Simulation summary

Within DFT (r2SCAN), Ta<sub>2</sub>O<sub>5</sub> [#8] (remark: signs depend on the cell's orientation) is found to have a d<sub>33</sub> (SHG) of 2.73 pm/V, a d<sub>31</sub> (SHG) of 1.21 pm/V, a d<sub>11</sub> (SHG) of 1.18 pm/V, a d<sub>32</sub> (SHG) of 0.76 pm/V, a d<sub>13</sub> (SHG) of -0.08 pm/V and a d<sub>12</sub> (SHG) of 0.01 pm/V.
Within DFT (r2SCAN), Sc<sub>5</sub>TiPt<sub>6</sub> [#71] is found to have an ε′(633 nm) of -7.2 and an imaginary dielectric function ε<sub>2</sub>(633 nm) of 9.9.
The (Sr<sub>Hf</sub>–Al<sub>Hf</sub>) defect complex in HfO<sub>2</sub> [#29] was studied in hybrid DFT (HSE06) (remark: the host may rearrange around Al_Hf–Sr_Hf(0)), where its pairing energy (neutral pair from neutral constituents, positive = bound) equals 1.26 eV.
Within r2SCAN+rVV10, KGdGeS<sub>4</sub> [#4] is found to have a V<sub>zz</sub> at the K nucleus of 0.87 ×10²¹ V/m², a η<sub>Q</sub>(K) of 0.27, a magnitude of C<sub>Q</sub>(K) of 1.27 MHz, a highest pure quadrupole resonance frequency of potassium of 0.641 MHz, a V<sub>zz</sub> at the Gd nucleus of -7.85 ×10²¹ V/m² and a η<sub>Q</sub>(Gd) of 0.65.
Within r2SCAN+rVV10, Ag<sub>2</sub>TeI<sub>4</sub> [#87] is found to have an in-plane (ab) electron effective mass of 0.63 m0 and a conduction-band effective mass along c of 2.6 m0.
Within hybrid DFT (HSE06), BaSr<sub>2</sub>Al<sub>2</sub>Sb<sub>4</sub> [#12] is found to have a calculated band gap including spin-orbit coupling of 0.00 eV.
Within r2SCAN+rVV10, Ba<sub>2</sub>GaZrTe<sub>5</sub> [#36] is found to have an elastic modulus c<sub>44</sub> of 12.6 GPa, an elastic modulus c<sub>55</sub> of 31.7 GPa and an elastic modulus c<sub>66</sub> of 22.2 GPa.
Within r2SCAN with HSE06 band edges, the V<sub>Ag</sub> defect in Ag<sub>2</sub>GeO<sub>3</sub> [#19] (4a site at x = 0.02, y = 0.1, z = 0.27, in equilibrium with the competing phases the host would decompose into) is found to have a charge-state 0 formation energy (E<sub>F</sub> at the VB maximum) of 1.58 eV and a charge-state -1 formation energy (E<sub>F</sub> at the VB maximum) of 1.73 eV.
Within r2SCAN+rVV10, amorphous As35Ge15Se50 (remark: a learned potential made the glass; its conductivities tend to be high) is found to have a minimum thermal conductivity at room temperature (Cahill-Pohl model) of 0.29 W/(m K), a Cahill–Pohl κ<sub>min</sub> in the high-temperature limit of 0.29 W/(m K), a longitudinal acoustic velocity of 2.38 km s⁻¹ and a transverse elastic wave velocity of 1.30 km s⁻¹.
Experimentally, NdCuO2 (R-3m) has a volume of 16.99 Å³/atom (diffraction). NdCuO2 [R-3m] was studied in DFT (r2SCAN), where its volume equals 17.2 Å³/atom.
Within hybrid DFT (HSE06), K<sub>4</sub>U<sub>3</sub>Se<sub>9</sub> [#150] is found to have a calculated smallest direct gap of 1.41 eV.
Within DFT (r2SCAN), AgGaAl [#107] is found to have a V<sub>zz</sub> at the Al nucleus of 0.24 ×10²¹ V/m², a η<sub>Q</sub>(Al) of 0.00, a magnitude of C<sub>Q</sub>(Al) of 0.843 MHz and a highest pure quadrupole resonance frequency of aluminum of 0.253 MHz.
Ca3PdIn3Si2 [P-62m] was studied in DFT (r2SCAN), where its calculated band-gap energy equals 0.00 eV.
a LaBi(100) contact to KBr(100) was studied in r2SCAN+rVV10 with HSE06 band edges (remark: this method failed a lab check: a barrier's change between two metals on one substrate), where its electron barrier height equals 1.10 eV and its hole barrier height equals 4.41 eV.
Po<sub>3</sub>Se<sub>2</sub>S<sub>4</sub> [#1] was studied in SCAN+rVV10, where its formation energy equals 0.02 eV per atom.
La<sub>3</sub>B<sub>2</sub>N<sub>3</sub> [#10] was studied in DFT (r2SCAN) (remark: metallic, and in good metals electrons carry most of the heat), where its B/G ratio equals 1.60, its longitudinal speed of sound equals 5.65 km s⁻¹, its v<sub>t</sub> equals 3.30 km s⁻¹, its average speed of sound equals 3.66 km s⁻¹, its T<sub>D</sub> equals 434 K and its glass limit of κ<sub>lat</sub> equals 1.1 W/(m K).